Within DFT-r2SCAN, BaCa2Au intermetallic [Immm, No. 71] is found to have an E_form of -0.41 eV atom⁻¹. Within r2SCAN+U, Li2Ni31O32 [Cmmm] is found to have an E_form of -1.24 eV atom⁻¹. Within r2SCAN+rVV10, Ag2CuSbSe4 [I-4, No. 82] is found to have an E_form of -0.15 eV atom⁻¹. CaAg4Zn intermetallic [Pmma, No. 51] was studied in DFT-r2SCAN, where its E_form equals -0.13 eV atom⁻¹. ordered Zr0.75Ti0.25S2 [R-3m, No. 166] was studied in DFT-r2SCAN (remark: doubtful: it includes the strain energy of another functional's geometry), where its E_form equals -1.72 eV atom⁻¹. Within r2SCAN+rVV10, Nd2Pd3Sb4 (neodymium palladium antimonide) [P-4m2, No. 115] is found to have an E_form of -0.85 eV atom⁻¹. Within optB88-vdW, SrAg2Te2 (strontium silver telluride) [P-3m1, No. 164] is found to have an E_form of -0.75 eV atom⁻¹. Within r2SCAN+D4, Al3P2Bi [P-4m2] is found to have an E_form of -0.39 eV atom⁻¹. CsIrPoO6 [Imma] was studied in DFT-r2SCAN, where its E_form equals -1.00 eV atom⁻¹. Within DFT-r2SCAN, HfWIn4 intermetallic [F-43m, No. 216] is found to have an E_form of 0.67 eV atom⁻¹. C15H12F2N4O [P-1, No. 2] was studied in r2SCAN+rVV10, where its E_form equals -0.15 eV atom⁻¹. Within r2SCAN+U, MgNiO3 (magnesium nickel oxide) [Pnma, No. 62] is found to have an E_form of -1.57 eV atom⁻¹. Al3C (aluminum carbide) [P-3m1, No. 164] was studied in DFT-r2SCAN, where its E_form equals 0.08 eV atom⁻¹. Within DFT-PBEsol, orthorhombic PtSi is found to have an E_form of -0.73 eV atom⁻¹. Experimentally, PtSi (Pnma) has a formation enthalpy of -120 kJ/mol, or -0.62 eV/atom (298.15 K). Within DFT-r2SCAN, Hg2Cd2ZnTe5 (mercury cadmium zinc telluride) [I-4m2, No. 119] is found to have an E_form of -0.41 eV atom⁻¹. KZrAsO5 [C2/c, No. 15] was studied in DFT-PBEsol, where its E_form equals -2.30 eV atom⁻¹.